First-principles data

Calculations on NbVAl in Pnma, #62 with r2SCAN yield a volume of 16 Å³/atom.
Calculations on half-Heusler YNiSb with LDA yield a volume of 20 Å³/atom. As measured, it has a volume of 20.96 Å³/atom (diffraction).
With BEEF-vdW, we obtain for tetragonal LaOCl in P4/nmm a volume of 20 Å³/atom. Measurements on it find a volume of 19.46 Å³/atom (diffraction).
With r2SCAN, we obtain for Ce₂CuPuS₅ in Cmc2₁, #36 a volume of 22 Å³/atom.
With r2SCAN, we obtain for Ti₂NbZn in P4/mmm, #123 a volume of 17 Å³/atom.
With r²SCAN+rVV10, we obtain for BiAl3O6 in C2/m a volume of 12 Å³/atom.
Calculations on Zr₃Cd in Pm-3n, #223 with PBEsol yield a volume of 21 Å³/atom.
With r2SCAN, we obtain for Au₄SnBi in F-43m, #216 a volume of 21 Å³/atom.